Calculated properties

InAgSiTe<sub>4</sub> in No. 82 was studied in DFT (PBEsol), where its volume equals 31 Å³ per atom.
NiCaN<sub>2</sub> in No. 123 was studied in r2SCAN meta-GGA, where its volume equals 14 Å³ per atom.
Within PET-MAD-S 1.6+D3(BJ) (machine-learned potential), Ba2ScAuO6 in Fm-3m is found to have a volume of 14 Å³ per atom.
When NaSbO3 (R-3) is measured, the volume is 12.92 Å³/atom (diffraction). Within r2SCAN meta-GGA, sodium metaantimonate in No. 221 is found to have a volume of 12 Å³ per atom.
sodium tin tribromide in No. 161 was studied in r²SCAN+rVV10, where its volume equals 32 Å³ per atom.
Within DFT (PBEsol), YRbTe<sub>2</sub> in No. 160 is found to have a volume of 36 Å³ per atom.
Al<sub>2</sub>InMn in No. 139 was studied in HSE06 hybrid DFT (remark: doubtful), where its volume equals 18 Å³ per atom.
Within r2SCAN meta-GGA, SnMgDy in No. 139 is found to have a volume of 25 Å³ per atom.